Calculated properties

At the PBEsol level, BaAl (Pm-3m) shows a volume of 33.4 Å³ per atom.

According to r2SCAN, Cu3GaS4 (I-42m) has a magnetic moment of 0.00 μB per atom.

According to r2SCAN, Sr3CuTa2O9 (C2/m) (remark: elastically unstable) has an elastic constant (C44) of -23.3 GPa, an elastic constant (C55) of 85.8 GPa, an elastic constant (C66) of 18.8 GPa, an elastic constant (C15) of 22.4 GPa, an elastic constant (C25) of -0.1 GPa and an elastic constant (C35) of 15.6 GPa.

According to r2SCAN, YTa2Fe3 (P4/mmm) has an electrons per atom (filled shells, Y 4d) of 2.3, a band centre from the Fermi level (filled shells, Y 4d) of -1.67 eV, an electrons per atom (filled shells, Ta 5d) of 4.1, a band centre from the Fermi level (filled shells, Ta 5d) of -2.59 eV, an electrons per atom (filled shells, Fe 3d) of 6.9 and a band centre from the Fermi level (filled shells, Fe 3d) of -1.71 eV.

According to TASK, BaPbSeTe (R3m) has a hole mass (harmonic mean over directions) of 0.555 m_e.

At the r2SCAN level, IrGaGe (F-43m) shows a nearest neighbours (Ir–Ga) of 2.55 Å and a nearest neighbours (Ir–Ge) of 2.55 Å.

At the r2SCAN level, CaTeO4 (P21/c) shows an energy above hull of 30 meV/atom, a cohesive energy of 4.55 eV/atom, a density of 4.98 g/cm³ and a formation energy with spin-orbit coupling of -1.921 eV/atom.

At the r2SCAN level, SrRh5Sb3 (Cmcm) shows a field gradient Vzz (Sr) of -0.72 ×10²¹ V/m², a field gradient's asymmetry (Sr) of 0.91, a quadrupole coupling size (Sr) of 5.31 MHz and a highest NQR line (Sr) of 0.823 MHz.

According to r2SCAN, In6Al7 (R-3m) has a theoretical band gap of 0.00 eV.

At the r2SCAN+rVV10 level, (La2O3)0.613(BaO)0.29(HfO2)0.097 glass (remark: a learned potential made the glass) shows a harmonic heat capacity (100 K) of 0.176 J/(g K), a harmonic heat capacity (150 K) of 0.239 J/(g K), a harmonic heat capacity (200 K) of 0.280 J/(g K), a harmonic heat capacity (250 K) of 0.305 J/(g K), a harmonic heat capacity (300 K) of 0.322 J/(g K) and a harmonic heat capacity (400 K) of 0.341 J/(g K).

According to HSE06+SOC, p-type conduction in ordered BaSr1.5Ca0.5MgSi2O8 (Pm) has a Seebeck coefficient at 900 K (doping 1e+18 per cm³) of 853 μV/K, a Seebeck coefficient at 900 K (doping 1e+19 per cm³) of 655 μV/K, a Seebeck coefficient at 900 K (doping 1e+20 per cm³) of 457 μV/K and a Seebeck coefficient at 900 K (doping 1e+21 per cm³) of 259 μV/K.

At the r2SCAN level, Mg2ScHf3N6 (C2/m) shows a states at the Fermi level per eV per atom of its element (Sc 3d) of 0.32, a states at the Fermi level per eV per atom of its element (Hf 5d) of 0.24 and a states at the Fermi level per eV per atom of its element (N 2p) of 0.045.

According to r2SCAN, antifluorite Li2Se has a mean on site force constant (Li) of 43 N/m and a mean on site force constant (Se) of 85 N/m.

At the r2SCAN+U level, NaLi2Mn(CO3)(PO4) (P-1) shows a volume of 11.1 Å³ per atom.

At the r2SCAN level, Mg6Pd5Pt (Cmmm) (remark: elastically unstable) shows an elastic constant (C11) of 188 GPa, an elastic constant (C12) of 44.5 GPa, an elastic constant (C13) of 90.0 GPa, an elastic constant (C22) of 186 GPa, an elastic constant (C23) of 90.2 GPa and an elastic constant (C33) of 154 GPa.

At the HSE06 level, Nb on Zr's site in CaZrGeO5 (P-1) (site 1a at 0 0 0) shows a transition level above valence band (+1/0) of 3.89 eV, a transition level below conduction band (+1/0) of 1.78 eV, a transition level above valence band (-2/-3) of 5.32 eV and a transition level below conduction band (-2/-3) of 0.34 eV.

When LaIr3B2 (P6/mmm) is measured, the volume is 13.82 Å³/atom (diffraction). At the r2SCAN level, LaIr3B2 (P6/mmm) shows a volume of 13.9 Å³ per atom.

According to r2SCAN, ordered Hg0.2Zn0.8Se0.2Te0.8 (Cm) has a hole mass (harmonic mean over directions) of 0.411 m_e.

According to r2SCAN, Rb2AgGaF6 (Fm-3m) has a mean phonon frequency (Rb) of 76 cm-1, a mean phonon frequency (Ag) of 98 cm-1, a mean phonon frequency (Ga) of 260 cm-1 and a mean phonon frequency (F) of 253 cm-1.

At the a dielectric-dependent hybrid+SOC level, β-Al1.5In0.5O3/β-In0.25Ga1.75O3 on β-In0.25Ga1.75O3(010) (remark: this method failed a lab check: barrier for holes) shows a hole barrier from the first layer into the second of -0.168 eV.

According to HSE06, ScYO4 (Cm) has a theoretical smallest direct gap of 5.619 eV.

According to r2SCAN, LaTi4Pd2 (P4/nmm) has a density of 6.52 g/cm³, an energy above competing phases of 103 meV/atom, a cohesive energy of 4.74 eV/atom and a states at Fermi level of 0.94 per eV per atom.

At the r2SCAN+rVV10 level, a self-trapped electron polaron in CuHg2AlTe4 (Pmn21) (remark: no self-trapped carrier was found) shows a trapping energy of 0.00 eV.

At the r2SCAN+rVV10 level, Fm-3m Ag (111) on I41/a CaZnF4 (112) shows a shortest distance across of 2.38 Å and an interface dipole of -0.323 eV.